First-principles data

When tetragonal gallium arsenate (GaAsO4) (I-4, No. 82) is calculated with r²SCAN, the modulus of rigidity is 15.5 GPa, the Young modulus is 38.6 GPa, the negative ratio of transverse to axial strain is 0.24, the volumetric mass density is 3.57 g/cm³, the bulk modulus of elasticity is 24.6 GPa and the universal elastic anisotropy index is 0.99. Measurements on GaAsO4 (hexagonal, P3121) find a density of 4.2 g/cm³ (calculated from X-ray cell). We ran Boltzmann equation in PET-MAD, on a structure that the potential relaxed and DFT didn't on tetragonal Mg3BeS4 (I-42m, No. 121) (temperature: 300) and found that its isotropic average of the lattice thermal conductivity κ_l at room temperature from MLP-based BTE calculations is 27.28 W/(m·K), its largest principal value of the lattice thermal conductivity tensor at room temperature (machine learning interatomic potential, phonon BTE) is 27.97 W/(m·K), its phonon thermal conductivity κ_ph in the direction where it is lowest, from the Boltzmann equation with an ML potential at room temperature is 25.90 W/(m·K), its κ_L anisotropy (max/min) at room temperature from the phonon BTE with an ML potential is 1.08, its mean phonon thermal conductivity κ_ph at room temperature for isotopically pure material (Boltzmann transport, machine-learned force field) is 28.49 W/(m·K) and its mean relative phonon linewidth at room temperature (BTE, machine-learning potential) is 0.52 %. When tetragonal Y5AlS4 (I4/m, No. 87) is calculated with r²SCAN, the Drude plasma energy ħΩ_p is 3.74 eV, the rms Fermi velocity ⟨v_F²⟩^(1/2) is 6.42 ×10⁵ m/s, the product of electrical resistivity ρ and carrier mean free path λ is 23.0 ×10⁻¹⁶ Ω m², the minimum plasma energy ħω_p is 3.45 eV, the maximum plasma frequency is 4.28 eV and the figure of merit ρλ along the optimal transport axis is 18.1 ×10⁻¹⁶ Ω m². When monoclinic CsInNpSe3 (P2_1/m, No. 11) is calculated with r2SCAN+rVV10, the calculated band-gap energy is 0.00 eV. When trigonal YbCd2Sb2 (P-3m1, No. 164) is calculated with r2SCAN+rVV10, the modulus of rigidity is 21.0 GPa, the Young modulus is 55.1 GPa, the negative ratio of transverse to axial strain is 0.31, the volumetric mass density is 7.65 g/cm³, the bulk modulus of elasticity is 48.9 GPa and the universal elastic anisotropy index is 0.16. We ran r²SCAN on Nb2Pt9Al (P4/mmm) and found that its DOS(E_F) (with SOC) is 0.64 per eV per atom and its cohesive energy with SOC is 5.87 eV/atom. We ran r²SCAN on CaMgZn4 (F-43m) and found that its modulus of rigidity is 21 GPa and its Young modulus is 57 GPa. When a Cr substitutional on As in orthorhombic SrAgAsO4 (Cmcm, No. 63) is calculated with r2SCAN with HSE06 band edges, the zero-phonon line for hole capture in charge state 0 is 1.85 eV, the reorganisation energy λ for hole capture by a centre of charge 0 is 0.80 eV, the average phonon energy for hole capture in charge state 0 is 73 meV, the lower bound on the HR factor for hole capture at charge 0 is 11.0, the classical energy barrier for hole capture by multiphonon emission at charge 0 is 0.34 eV and the PL peak position for radiative hole capture by the 0 charge state is 1.05 eV. We ran r²SCAN on monoclinic NiCr2S4 (C2/m, No. 12) and found that its electron effective mass at 2° from the a axis is 1.0 m_0, its electron m* (∥ b) is 1.8 m_0 and its m_e* at 2° from the ab-plane normal is 3.2 m_0. When amorphous Ta84Al16 oxide is calculated with r2SCAN+rVV10 (remark: a learned potential made the glass), the Cahill-Pohl minimum thermal conductivity at room temperature is 0.75 W/(m·K), the Cahill-Pohl minimum thermal conductivity at high temperature is 0.80 W/(m·K), the longitudinal acoustic (LA) sound velocity v_LA is 3.93 km s⁻¹ and the transverse sound speed c_T is 2.20 km s⁻¹. We ran r2SCAN with HSE06 band edges on a vacancy on the Al sublattice in cubic ordered Ga0.25Al0.75As (P-43m, No. 215) (remark: further charges may be stable) and found that its (3+/+) transition level above the valence band is 0.39 eV, its (3+/+) transition level below the conduction band is 1.51 eV, its (+/−) transition level above the valence band is 0.63 eV, its (+/−) transition level below the conduction band is 1.27 eV, its (2−/3−) triple acceptor level above the valence band is 1.36 eV and its (2−/3−) triple acceptor level below the conduction band is 0.54 eV. We ran r²SCAN on tetragonal Na4Mg3H10 (I4/mmm, No. 139) and found that its modulus of rigidity is 28.5 GPa, its Young modulus is 67.8 GPa, its negative ratio of transverse to axial strain is 0.19, its volumetric mass density is 1.47 g/cm³, its bulk modulus of elasticity is 36.2 GPa and its universal elastic anisotropy index is 0.05. We ran r²SCAN on SrCaZnGa (Amm2) and found that its V/N is 28.4 Å^3/atom. When triclinic RbIrH2Cl8 (P-1, No. 2) is calculated with r2SCAN+rVV10, the 4p orbital population per Rb atom (occupied states) is 6.0, the occupied Rb 4p band center relative to the valence band maximum is -9.15 eV, the 5d orbital population per Ir atom (occupied states) is 6.9, the occupied Ir 5d band center relative to the valence band maximum is -3.84 eV, the 1s orbital population per H atom (occupied states) is 0.4 and the occupied H 1s band center relative to the valence band maximum is -5.64 eV. We ran r²SCAN on tetragonal SrCu2Sb2 (I4/mmm, No. 139) and found that its calculated band-gap energy is 0.00 eV. In experiments on SrCu2Sb2 (P4/nmm), the band gap is 0 eV (a metal, no gap). When tetragonal Ca2Cu7Ga (P-4m2, No. 115) is calculated with r²SCAN, the hyperbolic window width is 0.00 eV and the average interband dielectric loss factor ε″ over the 800–2500 nm band is 44. When orthorhombic LaAu3Zn2 (Cmcm, No. 63) is calculated with r²SCAN, the imaginary part of the interband dielectric function at 0.5 eV is 93, the imaginary part of the interband dielectric function at 0.75 eV is 70, the imaginary part of the interband dielectric function at 1 eV is 41, the imaginary part of the interband dielectric function at 1.25 eV is 32, the imaginary part of the interband dielectric function at 1.5 eV is 20 and the imaginary part of the interband dielectric function at 2 eV is 17. When Cr2NiRu (P4/mmm) is calculated with r²SCAN, the volume-specific absorption cross-section σ_abs/V of a small sphere in H₂O (400–700 nm) is 8.4 μm²/μm³ and the volume-specific absorption cross-section σ_abs/V of a small sphere in H₂O (700–1350 nm) is 3.6 μm²/μm³. When the (110) face of cubic HfNH (F-43m, No. 216) (slab thickness = 10.4 Å) is calculated with HSE, the E_surf is 1.54 J m⁻². We ran r²SCAN on BaY2GeN4 (Cmcm) and found that its closest Ge–N contact distance is 1.82 Å, its closest Y–N contact distance is 2.30 Å and its closest Ba–N contact distance is 2.84 Å. We ran r²SCAN on hexagonal ordered Ba0.5Ca0.5Pt (P-6m2, No. 187) and found that its bulk modulus B is 60 GPa. We ran r²SCAN on V6C3B (R3) (on the lattice of V6C3N) and found that its mean nearest-neighbour (NN) spacing is 1.991 Å and its ⟨d_NN⟩ (B site, 6-fold coordination) is 2.065 Å. We ran r²SCAN on CrPd6Zn (P4/mmm) and found that its elastic stiffness constant C11 is 210 GPa, its elastic stiffness constant C12 is 148 GPa, its elastic stiffness constant C13 is 149 GPa, its elastic stiffness constant C33 is 207 GPa, its elastic stiffness constant C44 is 79.9 GPa and its elastic stiffness constant C66 is 78.2 GPa. We ran r²SCAN on Gd2W3O12 (Pbcn) and found that its ΔE to next VB (same spin) is 0.00 eV. We ran r²SCAN on monoclinic PtRhF6 (C2, No. 5) and found that its maximum spin moment within an atomic sphere is 0.51 Bohr magnetons. We ran HSE on the (010) face of monoclinic NaLaNiWO6 (P2_1/m, No. 11) (terminated by a half layer of O over NaLaNiWO2, from the bulk band edges) and found that its VBM depth below vacuum is 7.38 eV. When orthorhombic CaSn2Se3 (Immm, No. 71) is calculated with r2SCAN + spin-orbit coupling (remark: The undoped crystal's own electrons and holes change the coefficient by 10 μV/K or more up to 10¹⁹ per cm³ at 900 K, and the second set's often at heavier doping and lower temperature too. Those values hang on the gap, and on giving electrons and holes the same relaxation time. r2SCAN usually makes a gap too narrow. HSE06 gives these bands a gap of 0.72 eV), the intrinsic c-axis conductivity per unit relaxation time (σ_c/τ) at room temperature is 1.6e-05 ×10¹⁸ per Ω m s, the intrinsic c-axis conductivity per unit relaxation time (σ_c/τ) at T = 600 K is 0.011 ×10¹⁸ per Ω m s and the intrinsic c-axis conductivity per unit relaxation time (σ_c/τ) at T = 900 K is 0.12 ×10¹⁸ per Ω m s. When amorphous P0.7Hf0.3O2.35 on GaN is calculated with r2SCAN with hybrid band edges (remark: a learned potential made the glass), the valence band offset (barrier for holes from the semiconductor into the insulator) is 1.81 eV. When orthorhombic Mg2TiRh3 (Cmmm, No. 65) is calculated with r²SCAN, the reflectance at 450 nm is 50 %, the reflectance at 550 nm is 48 %, the reflectance at 633 nm is 50 % and the reflectance at 650 nm is 51 %. When Pb2In3PaTe6 (C2/m) is calculated with r2SCAN+rVV10, the 6s orbital population per Pb atom (occupied states) is 2.0, the occupied Pb 6s band center relative to the valence band maximum is -7.98 eV, the 6p orbital population per Pb atom (occupied states) is 1.8, the 5s orbital population per In atom (occupied states) is 1.8, the occupied In 5s band center relative to the valence band maximum is -3.61 eV and the 5p orbital population per In atom (occupied states) is 1.2. When MnPtO3 (R-3) is calculated with MACE-MPA-0 (machine-learned potential), the minimum optical phonon frequency ω_min at the Γ point (imaginary modes negative) is 128.0 1/cm. We ran MACE-MPA-0 (machine-learned potential) on orthorhombic BaLaNO (Pca2_1, No. 29) (remark: doubtful: it relaxed to a cell whose proportions differ from the given one's by over 8%; without LO-TO splitting) and found that its maximum zone-center phonon frequency (no LO-TO splitting) is 471 1/cm.